r²SCAN+rVV10 run on (01-13) trigonal Sb2Te3 surface in P-3m1, No. 164, top layer Te, then Sb finished: scalar surface stress ½ Tr f (positive if tensile) = -0.1 N/m
MACE-MPA-0 (machine-learned potential) run on orthorhombic AlWO4 in Cmmm, No. 65, under biaxial strain of +3.6% in the (010) plane, other dimensions fixed (remark: doubtful: it relaxed to a cell whose proportions differ from the given one's by over 8%) finished: strain energy = 38.57 meV atom⁻¹, mean biaxial stress (tension positive) = 15.15 GPa
r2SCAN meta-GGA run on La2CrIr3As4 in P-4m2 finished: magnitude of the Cr spin magnetic moment with spin-orbit coupling = 3.16 μ_B
r2SCAN meta-GGA run on La3IrPd2 in Cmmm finished: mean interband ε″ (800–2500 nm) = 19
r2SCAN meta-GGA run on EuCd2P2 in P-3m1 finished: Vzz(P) = -0.45 ×10²¹ V/m², P-site field-gradient asymmetry parameter = 0.00
r²SCAN + SOC run on trigonal Ca3P6O6N8 in P-3, No. 147, negative charge carriers (e⁻) finished: highest power factor normalised by the relaxation time at 300 K = 6.3 ×10¹⁰ W/(m K² s), highest power factor normalised by the relaxation time at 600 K = 13 ×10¹⁰ W/(m K² s), highest power factor normalised by the relaxation time at 900 K = 16 ×10¹⁰ W/(m K² s)
r2SCAN meta-GGA run on FeSi-type RuSi in P213, No. 198, ε_[001] = -3%, uniaxial finished: wavenumber of the lowest-lying optical phonon at the Brillouin zone centre (negative if imaginary) = 165.6 1/cm
r²SCAN+rVV10 run on monoclinic SnCdRbBr5 in C2/c, No. 15 finished: Vzz(Rb) = 3.68 ×10²¹ V/m², Rb-site field-gradient asymmetry parameter = 0.08, magnitude of CQ(Rb) = 11.9 MHz, highest zero-field quadrupole resonance frequency of the Rb nuclei = 5.95 MHz, Vzz(Cd) = -4.19 ×10²¹ V/m², Cd-site field-gradient asymmetry parameter = 0.51
r²SCAN+rVV10 run on cubic Bi4Au3Pr3 in I-43d, No. 220 finished: shear modulus = 39.5 GPa, E-modulus = 101 GPa, Poisson's coefficient ν = 0.28, mass density = 11.4 g/cm³, bulk modulus (K) = 77.3 GPa, universal elastic anisotropy index = 0.03
r²SCAN and r²SCAN+rVV10 run on BiTaF8 in P21/m finished: largest ωLO among the polar modes = 727 1/cm
r2SCAN meta-GGA run on tetragonal In5Ag2 in I4/mmm, No. 139 finished: plasma energy = 7.79 eV, Fermi velocity vF (rms) = 11.9 ×10⁵ m/s, product of electrical resistivity ρ and carrier mean free path λ = 10.3 ×10⁻¹⁶ Ω m², lowest plasma frequency ωp = 7.08 eV, largest principal value of ωp = 8.13 eV, figure of merit ρλ along the optimal transport axis = 9.57 ×10⁻¹⁶ Ω m²
r2SCAN meta-GGA run on wolframite-type ScNbO4 in P2/c finished: shear modulus = 69 GPa, E-modulus = 184 GPa
r2SCAN meta-GGA run on (100) monoclinic Sc2GeO5 surface in C2/c, No. 15, top layer O, then ScO, GeO, ScO, O, O, ScO, GeO, ScO, O, O and ScO finished: shift of the outer O atoms toward the vacuum, relative to the slab midplane = 0.10 Å
PET-MAD-S 1.6 (machine-learned potential) run on orthorhombic InCsSe in Cmcm, No. 63 finished: E_f = -0.98 eV/atom
DFT (PBEsol) run on Sc4GeTe3 in Pm-3m, Immm order with 50% unlike pairs finished: V/N = 23.4 Å3/atom
r²SCAN+rVV10 run on Ca3GeAs4 in Pnma finished: E_above_hull = 110 meV atom⁻¹, cohesive energy per atom = 3.78 eV/atom, mass density = 4.18 g/cm³
r²SCAN with HSE06 band edges run on icosahedral boron arsenide (B6As), carbon incorporated on the arsenic sublattice finished: trap level Et − Ev (0/-) = 0.14 eV, trap depth Ec − Et (0/-) = 3.26 eV
r²SCAN with HSE06 band edges run on cubic TiSrO3 in Pm-3m, No. 221, tantalum incorporated on the strontium sublattice (remark: further charges may be stable; The perfect crystal gains by a distortion that a defect or a carrier set off in another calculation, so it is probably unstable at 0 K, and these numbers are for the undistorted form) finished: trap depth Ec − Et (3+/2+) = 0.19 eV
BLYP run on ZrB12 in Fm-3m finished: second-order elastic constant C33 = 426 GPa, second-order elastic constant C44 = 243 GPa, second-order elastic constant C66 = 243 GPa [experiment: C44 265 GPa (low-temperature measurement)]
r2SCAN meta-GGA run on tetragonal PbBaNa2O4 in I-42m, No. 121 finished: E_above_hull = 48 meV atom⁻¹, cohesive energy per atom = 4.06 eV/atom, mass density = 5.70 g/cm³, ΔEf with SOC = -1.739 eV/atom
r2SCAN meta-GGA run on orthorhombic MnCr2C2 in Cmcm, No. 63 finished: elastic tensor component C44 = 104 GPa, elastic tensor component C55 = 123 GPa, elastic tensor component C66 = 156 GPa
mTASK run on rhombohedral ZrNiO3 in R-3, No. 148 finished: largest atomic spin magnetic moment = 1.756 μ_B
r2SCAN meta-GGA run on orthorhombic RhRu3 in Pmm2, No. 25 finished: mean Bader charge on ruthenium atoms = 0.06 e, mean Bader charge on rhodium atoms = -0.17 e
r²SCAN+rVV10 run on a-In14Ge40Se46 (remark: a learned potential made the glass; this method failed its lab check; its conductivities tend to be low) finished: Allen-Feldman thermal conductivity at 100 K = 0.194 W m⁻¹ K⁻¹, Allen-Feldman thermal conductivity at 150 K = 0.208 W m⁻¹ K⁻¹, Allen-Feldman thermal conductivity at 200 K = 0.214 W m⁻¹ K⁻¹, Allen-Feldman thermal conductivity at 250 K = 0.217 W m⁻¹ K⁻¹, Allen-Feldman thermal conductivity at 400 K = 0.221 W m⁻¹ K⁻¹, Allen-Feldman thermal conductivity at 500 K = 0.222 W m⁻¹ K⁻¹